YKF4 [P31] | r2SCAN + spin-orbit coupling | valence spin splitting 0.00 meV | conduction spin splitting 0.00 meV
Fe3V [Fm-3m] | DFT (r2SCAN) | shear modulus 88.9 GPa | Young's modulus 224 GPa | Poisson ratio 0.26 | density 7.50 g/cm³ | hydrostatic bulk modulus 154 GPa | universal anisotropy index 0.40
BN [F-43m] | TM | volume 5.9 Å³/atom; vs observed: volume 5.91 Å³/atom (diffraction)
Sc5Te6 [C2/m] | r2SCAN+rVV10 | volume 26.9 Å³/atom